At the r²SCAN with HSE06 band edges level, a Ni-on-Mg substitution in CuMg2InS4 [I-42m] (remark: further charges may be stable) shows a unpaired electrons (charge +1) of 3, a unpaired electrons (charge 0) of 2 and a unpaired electrons (charge -1) of 1.
At the r2SCAN level, rocksalt CdS [Fm-3m] shows a formation energy of -0.73 eV per atom. Measurements on CdS (P63mc) find a formation enthalpy of -149 kJ/mol (at 298 K, by oxide melt solution calorimetry).
According to r2SCAN, TiCoPd2 [P4/mmm] has a site moments (Ti) of -0.56 μB, a site moments (Co) of 1.57 μB and a site moments (Pd) of 0.06 μB.
At the HSE06 level, the Cu interstitial in bixbyite In2O3 [Ia-3] shows a zero phonon line (hole capture at charge +1) of 1.46 eV, a relaxation energy (hole capture at charge +1) of 1.05 eV, a mean phonon energy (hole capture at charge +1) of 47 meV, a lower bound on the Huang Rhys factor (hole capture at charge +1) of 22.2 and a classical barrier to nonradiative capture (hole capture at charge +1) of 0.04 eV.
According to r2SCAN, PbCd2SeTe2 [Cm] (+1.5% uniaxial strain along [010]) has a lattice constant a of 15.41 Å, a lattice constant b of 4.607 Å, a lattice constant c of 6.581 Å, a density of 5.804 g/cm³, a mean distance to the nearest neighbour of 2.788 Å and a shortest distance from Te to its first shell of neighbours of 2.846 Å.
At the r²SCAN with HSE06 band edges level, a P vacancy in Ba2MgGa2P4 [C2/m] (Wyckoff position 4i (0.48, 0, 0.23)) (remark: further charges may be stable) shows a transition level above valence band (+3/+1) of 0.32 eV and a transition level below conduction band (+3/+1) of 0.60 eV.
At the r2SCAN level, VCr2Pt8 [Immm] shows a theoretical band gap of 0.00 eV.
At the r2SCAN level, NiV2S4 [C2/m] shows an elastic constant (C46) of 2.1 GPa.
At the r²SCAN+rVV10 with HSE06 band edges level, Zn on In's site in AgZnInTe3 [Cm] (in the growth that favours it most) shows a formation energy with Fermi level in mid gap of -0.05 eV.
According to r2SCAN, Cs3Sr(BO3)2 [P-3m1] has an interband ε2 (0.5 eV) of 0.00, an interband ε2 (0.75 eV) of 0.23, an interband ε2 (1 eV) of 4.1, an interband ε2 (1.25 eV) of 1.3, an interband ε2 (1.5 eV) of 0.76 and an interband ε2 (2 eV) of 0.00.
According to r²SCAN+U, Li3FeIrO5 [P-1] has a mean spins with what they induce (Fe) of 5 μB.
According to r²SCAN-L, YCuP2 [I-4m2] has a volume of 17.7 Å³ per atom. As measured, YCuP2 (Cmme) has a volume of 17.13 Å³/atom (diffraction).
At the r2SCAN level, the (001) surface of EuNiGe2 [Cmcm] (ending in EuNiGe2 over EuNiGe2) shows a work function of 3.86 eV.
At the r²SCAN+U level, juangodoyite Na2Cu(CO3)2 [P21/c] shows a mean spins with what they induce (Cu) of 1 μB.
At the PBE0 level, Na2SrGeS4 [R3c] (at the r²SCAN equilibrium geometry) shows a theoretical band gap of 4.53 eV. Experimentally, Na2SrGeS4 (R3c) has a band gap of 3.8 eV (powder, optical absorption edge).
At the r2SCAN level, Zr3AuAl3Si2 [P-62m] shows a density of states within about 0.2 eV of the Fermi level of 0.540 states/eV per atom.
At the r²SCAN+rVV10 level, SnTe2Se6 [C2/m] (temperature: 300 K) shows a lattice thermal conductivity (a) of 2.1 W/(m K), a lattice thermal conductivity (b) of 3.8 W/(m K) and a lattice thermal conductivity (c) of 1.9 W/(m K).
At the HSE06+BSE level, RbClF2 [R-3m] shows a binding energy of the lowest direct exciton of 4.689 eV and an energy of the lowest bright exciton of 4.702 eV.
At the r2SCAN level, Ca2IrPdN [P4/mmm] shows a colour CIELAB (L*) of 80, a colour CIELAB (a*) of 0.00, a colour CIELAB (b*) of 1 and a colour CIELAB (C*) of 1.
At the SevenNet-0 (machine-learned potential) level, Ga2Al3 [R-3m] shows a formation energy of 0.01 eV per atom.
At the r2SCAN level, a (112)-oriented surface of Ba2Mg3In5 [P-4m2] (2 In termination above Ba2Mg3In) shows an outer atoms move out from slab middle (In) of -0.21 Å.
According to r2SCAN, CrUS3 [Pnma] has a mean Bader charge (Cr) of 1.29 e, a mean Bader charge (U) of 2.08 e and a mean Bader charge (S) of -1.12 e.
According to r2SCAN, the (100) surface of RhCu3 [I4/mmm] (7.3 Å film) has a work function of 4.72 eV.
At the HISS level, Ti2Al [I4/mmm] shows a density of states within about 0.4 eV of the Fermi level of 0.450 states/eV per atom.